{"compound": "rhombohedral PdCoO2(01-12) covered by tetragonal Pt2Si(112)", "method": "r2SCAN+rVV10", "ideal work of separation (W_sep) [J m-2]": 1.90, "shortest nearest-neighbor distance across the interface [angstrom]": 1.73, "contact potential difference Φ(film) − Φ(substrate) [eV]": 0.287}
{"compound": "CaZr4N5", "space_group": "I4/m", "method": "optB88-vdW", "average DOS within approximately ±0.2 eV of the Fermi level [states/eV per atom]": 0.265}
{"compound": "Ta3Cr3N", "space_group": "Fd-3m", "method": "r2SCAN meta-GGA", "Ta-projected mean phonon frequency [1/cm]": 144, "Cr-projected mean phonon frequency [1/cm]": 242, "N-projected mean phonon frequency [1/cm]": 561}
{"compound": "HfTi3Se", "space_group": "Pnma", "method": "r2SCAN meta-GGA", "formation energy from the elements [eV per atom]": -0.5}
{"compound": "GaSe2", "space_group": "P-1", "method": "HSE06 + SOC", "σ/τ in the direction of maximum conductivity at zero doping and T = 900 K [×10¹⁸ per Ω m s]": 0.0068, "intrinsic conductivity per relaxation time σ/τ at 900 K along the second most conductive axis [×10¹⁸ per Ω m s]": 0.0021, "smallest principal value of intrinsic σ/τ at 900 K [×10¹⁸ per Ω m s]": 0.00092}
{"compound": "BaRuZn2Ga", "space_group": "P4/mmm", "method": "r2SCAN meta-GGA", "avg. Bader vol. (Ba) [Å3]": 27.3, "avg. Bader vol. (Ru) [Å3]": 23.1, "avg. Bader vol. (Zn) [Å3]": 21.0, "avg. Bader vol. (Ga) [Å3]": 22.5}
{"compound": "ZrTe", "space_group": "P-6m2", "system": "Cd substituting for Zr, 1 in 18", "method": "PET-OMAD-S (machine-learned potential)", "substitutional energy [eV]": 2.3}
{"compound": "Hf2Si", "space_group": "I4/mcm", "system": "dilute P dopant", "method": "r2SCAN meta-GGA", "remark": "it replaces Si; with a chemical potential of -2.37 eV for the replaced atom", "dissolution energy from the elemental solute [eV]": -3.34}
{"compound": "SrY2PdO5", "space_group": "P4/mbm", "method": "r2SCAN meta-GGA", "electric field gradient (EFG) V_zz at strontium nuclei [×10²¹ V/m²]": -3.13, "(V_xx − V_yy)/V_zz at the Sr site": 0.00, "abs(C_Q) for Sr [MHz]": 23.1, "highest zero-field quadrupole resonance frequency of the Sr nuclei [MHz]": 3.85, "electric field gradient (EFG) V_zz at yttrium nuclei [×10²¹ V/m²]": 4.34, "(V_xx − V_yy)/V_zz at the Y site": 0.37}
{"compound": "monoclinic Cu2SnS3(010) covered by tetragonal Na3PaF8(110)", "method": "r2SCAN+rVV10", "ideal work of separation (W_sep) [J m-2]": 0.49, "shortest nearest-neighbor distance across the interface [angstrom]": 2.03, "interface dipole Δ [eV]": -0.91}
{"compound": "CaSnO3", "space_group": "C2/c", "method": "r2SCAN meta-GGA", "average volume per atom [Å^3/atom]": 13, "experimental value": "CaSnO3 (Pm-3m): volume = 10.97 Å³/atom (diffraction)"}
{"compound": "Rb2MnI4", "space_group": "I4/mmm", "method": "PBEsol+DMFT", "remark": "not the ground state", "largest persistent d-electron local moment in the paramagnet [μB]": 4.834, "largest instantaneous d-shell magnetic moment [μB]": 4.851}
{"compound": "RbLiHfS3", "space_group": "Cmcm", "system": "vacancy on the Li sublattice (V_Li), under the most favorable growth conditions for the defect", "method": "r2SCAN with HSE06 band edges", "remark": "further charges may be stable", "formation energy in the +1 charge state with the Fermi level at the valence band maximum [eV]": 0.17, "formation energy in the -1 charge state with the Fermi level at the valence band maximum [eV]": 1.45}
{"compound": "BiAlTeO6", "space_group": "P-31c", "system": "electron transport", "method": "HSE06 + SOC", "600 K Seebeck coefficient when doped to 1e+18 carriers per cubic centimeter [uV/K]": -512, "600 K Seebeck coefficient when doped to 1e+19 carriers per cubic centimeter [uV/K]": -318, "600 K Seebeck coefficient when doped to 1e+20 carriers per cubic centimeter [uV/K]": -160, "600 K Seebeck coefficient when doped to 1e+21 carriers per cubic centimeter [uV/K]": -80}
{"compound": "Mn6Ga6AlSi5", "space_group": "P4mm", "method": "r2SCAN meta-GGA", "average volume per atom [Å^3/atom]": 12}
{"compound": "Fe6Ga2Al", "space_group": "C2/m", "method": "r2SCAN+DMFT at 600 K with a fixed double counting", "minimum of the magnetic-ion character at the VBM and at the CBM (DMFT, 0 if gapless or if the gap is set by a wide band) [%]": 0.00, "DMFT average long-lived local moment per Fe atom [μB]": 1.52}
{"compound": "Ca2PdAu3In2", "space_group": "P3m1", "system": "pressure: 2 GPa", "method": "DFT-LDA", "average DOS within approximately ±0.2 eV of the Fermi level [states/eV per atom]": 0.459}
{"compound": "CaPdAgZn", "space_group": "R3m", "method": "PET-MAD-S 1.6 (machine-learned potential)", "lowest ω_opt(Γ) (< 0 if imaginary) [1/cm]": 78.01}
{"compound": "LaRhS3", "space_group": "Pnma", "method": "a fit to the RPA's screening (on r2SCAN's bands)", "screening wavenumber [Å⁻¹]": 1.37}
{"compound": "K2Pt(CN)4I2", "space_group": "P21/c", "method": "r2SCAN meta-GGA", "linear pressure coefficient of E_g [meV/GPa]": -95.8, "calculated slope of E_g versus the natural logarithm of volume [eV]": 1.12, "calculated direct band gap deformation potential ∂E_g,dir/∂ln V [eV]": 1.09, "bulk modulus of elasticity [GPa]": 11.7}
{"compound": "Cu6CoNi", "space_group": "P-6m2", "method": "PET-OMat-S (machine-learned potential)", "formation energy from the elements [eV per atom]": 0.0}
{"compound": "L12 AuCu3", "system": "Bi incorporated on the Au sublattice (Bi_Au), 1/8 substitution", "method": "r2SCAN meta-GGA", "average DOS within approximately ±0.4 eV of the Fermi level [states/eV per atom]": 0.276}
{"compound": "Al2GeSe", "space_group": "I-42d", "method": "r2SCAN meta-GGA", "maximum longitudinal piezoelectric stress coefficient [C/m2]": 0.26, "piezoelectric coefficient d_33 maximized over crystal orientation [pC/N]": 2.8, "highest shear-mode piezoelectric charge coefficient [pC/N]": 5.4, "absolute value of the hydrostatic piezoelectric modulus d_h [pC/N]": 0.0, "maximum longitudinal piezoelectric voltage coefficient [mV m/N]": 26.1, "maximum thickness-mode electromechanical coupling coefficient k_t² [%]": 0.5}
{"compound": "Ta3PbS6", "space_group": "P63/mcm", "system": "neutral Pb-on-S antisite (Pb_S), 40-atom cell, chemical potentials of the pure elements", "method": "SOGGA", "remark": "doubtful: it includes the strain energy of another functional's geometry", "formation enthalpy [eV]": 3.5}